- Co5Pd (P-3m1, trigonal): DFT-PBEsol B_0 236 GPa
- β-Al0.75In0.5Ga0.75O3/β-(In0.125Ga0.875)2O3 heterojunction, (010) orientation, at the in-plane lattice constant of β-(In0.125Ga0.875)2O3: a dielectric-dependent hybrid+SOC (remark: this method failed a lab check: barrier for holes) valence band step from β-(In0.125Ga0.875)2O3 to β-Al0.75In0.5Ga0.75O3 0.043 eV
- NaSn(HPO4)F (Pnma, orthorhombic): r2SCAN+rVV10 mean Bader atomic volume of sodium 8.0 Å3, mean Bader atomic volume of tin 26.4 Å3, mean Bader atomic volume of hydrogen 1.5 Å3, mean Bader atomic volume of phosphorus 2.8 Å3, mean Bader atomic volume of oxygen 15.2 Å3, mean Bader atomic volume of fluorine 14.5 Å3
- 4H-SiC (P63mc), As on Si's site next to Cl on C's site: DFT (r2SCAN) (remark: As_Si–Cl_C(+4) may not be converged) (3+/4+) level relative to the valence band maximum -0.18 eV
- RbScS2O8 (P-3m1, trigonal): DFT-PBEsol lowest zone-center optical phonon frequency (negative if imaginary) -74.91 1/cm, relative permittivity ε_r (electronic contribution, averaged over directions) 2.639, directionally averaged long-wavelength refractive index 1.625, birefringence (n_e − n_o) -0.056 [observed: RbScS2O8 (phase not stated): refractive index = 1.553 (single crystal, at 589 nm, greatest principal value)]
- Hf3TiBi2P2 (P3m1, trigonal): SevenNet-l3i5 (machine-learned potential) ΔH_f -0.83 eV per atom
- C14H20Cl2N2Na2O7S2 (C2, monoclinic): r2SCAN+rVV10 and r2SCAN frequency of the strongest IR mode 3473 1/cm, intensity of the strongest IR band 3992 km/mol, total intensity of the IR-active modes 14187 km/mol, max. polar LO freq. 3689 1/cm
- RhTeBr (C2/m, monoclinic): HSE06+D3 calculated band-gap energy 1.55 eV
- SrRhSb (P6_3/mmc, hexagonal): DFT-PBEsol ΔH_f -0.66 eV per atom
- zircon-type ZrSiO4, nearest-neighbor F_{O}–Y_{Zr} pair: hybrid DFT (HSE06) complex binding energy (positive means attraction) for E_F at the VBM 0.26 eV, complex binding energy (positive means attraction) for E_F at midgap 0.56 eV, complex binding energy (positive means attraction) for neutral pair from neutral constituents 6.05 eV
- Zn2MnTa2O8 (C2/c, monoclinic), (110) facet, top layer Zn (out of ZnO), then O, O (out of ZnO) and Mn: r2SCAN+U lowest empty surface level below the bottom of the conduction band 0.70 eV, isotropic part of the surface stress tensor (positive for tension) 0.6 N/m
- HfTa7C8 (P2/m, monoclinic), V_{Ta} (q = 0) center (site 2 of 5), cell size N_atoms = 32: r2SCAN+SOC density of states within about 0.4 eV of the Fermi energy 0.260 states/eV per atom
- ThB2O5 (C2/c, monoclinic): DFT (r2SCAN) specific heat at constant volume at 298 K 0.375 J/(g K)
- HgMg3STe3 (P3m1, trigonal): MACE-MPA-0 (machine-learned potential) average volume per atom 32.2 Å3/atom
- Rb2MoOCl5 (I4mm, tetragonal): r2SCAN+U+rVV10 shifted to the HSE06 gap n_⊥c (λ = 589 nm) 1.92, index of refraction along c at a wavelength of 589 nm 1.96
- CdI2-type silicon disulfide (P-3m1, trigonal): r2SCAN+D3(BJ) ΔH_f -0.72 eV per atom [observed: SiS2 (Ibam): formation enthalpy = -250 kJ/mol (298 K, thermochemical tables)]